| compound | space group | system | functional | volume [Å³/atom] | lab value |
|---|---|---|---|---|---|
| Mg3Zn8InTe12 | P1, #1 | - | HSEsol | 30 | - |
| CoPt4 | I4/mmm, #139 | - | MACE-MPA-0 (machine-learned potential) | 15 | - |
| Mg2RhBi5 | Cmcm, #63 | - | r2SCAN+rVV10 | 27 | - |
| CoB | Pnma | -1.6% biaxial strain in the (001) plane | DFT-PBEsol | 7 | unstrained CoB (Pnma): volume = 7.86 Å³/atom (diffraction) |
| NaSnICl2 | P21/m | - | r2SCAN+rVV10 | 31 | - |
| Sc12ZnIn3 | P4/mmm, #123 | - | DFT (r2SCAN) | 23 | - |
| SrNb3F9 | P-1, #2 | - | DFT (r2SCAN) | 15 | - |
| K2Fe2VO5(PO4) | C2/m, #12 | - | r2SCAN+U | 15 | - |
| NaCl-type BaTe | - | - | DFT-PBEsol | 42 | volume = 42.62 Å³/atom (diffraction) |
| Mg3Be2SiON4 | P3m1, #156 | - | DFT (r2SCAN) | 8 | - |
| Y4Ag2InGa | R-3m, #166 | - | DFT (r2SCAN) | 24 | - |
| Ba4Ag3Ga | Pmm2, #25 | - | DFT (r2SCAN) | 36 | - |
| InGa5Sb6 | P-4m2, #115 | - | DFT (r2SCAN) | 30 | - |
| RbK3P2O7 | C2221, #20 | - | DFT (r2SCAN) | 17 | - |
| Co3N | P6322 | -1% biaxial strain in the (11-20) plane | DFT-PBEsol | 9 | - |
| GeSiS4 | I-4, #82 | - | DFT (r2SCAN) | 23 | - |
| Y5SiSe5 | C2/m, #12 | - | r2SCAN+rVV10 | 26 | - |
| Al5P2Sb3 | Imm2 | - | DFT (r2SCAN) | 26 | - |
| CsRbK2MgAs2 | R3m, #160 | - | hybrid DFT (HSE06) | 43 | - |
| Ca2Nb2SnGe | Cmcm | +0.5% uniaxial strain along [010] | SevenNet-l3i5 (machine-learned potential) | 24 | - |
| GdFe0.25Ti0.75O3 | Pnma, #62 | randomly mixed alloy | r2SCAN+U | 12 | - |
| GaAl5N6 | P3m1 | -3% uniaxial strain along [0001] | PBEsol+D3(BJ) | 10 | - |
| C12H10Cl2HgN2O4 | P-1, #2 | - | r2SCAN+D3(BJ)-ATM | 11 | volume = 11.63 Å³/atom (298 K, diffraction) |
| Au2Ag2In | C2/c, #15 | - | DFT (r2SCAN) | 18 | - |
| double perovskite Ba2ScTaO6 | - | - | DFT (LDA) | 13 | - |
| TlInS | Cmcm | -0.8% biaxial strain in the (001) plane | PET-OMAD-S (machine-learned potential) | 26 | - |
| Cu2NiSn | P4/nmm, #129 | - | PET-OMat-S (machine-learned potential) | 14 | Cu2NiSn (Fm-3m): volume = 13.26 Å³/atom (diffraction) |
| Sn5GeO12 | Pmmm | - | r2SCAN+rVV10 | 12 | - |
| TaNbRh2 | P4/mmm, #123 | - | DFT (r2SCAN) | 16 | - |
| Tl3OsCl7 | Cm, #8 | - | r2SCAN+rVV10 | 29 | - |
| CrMoRu6 | P-6m2, #187 | +2% uniaxial strain along [11-20] | DFT (r2SCAN) | 14 | - |
| Ag3ZnGaAl | P21/m, #11 | - | DFT (r2SCAN) | 16 | - |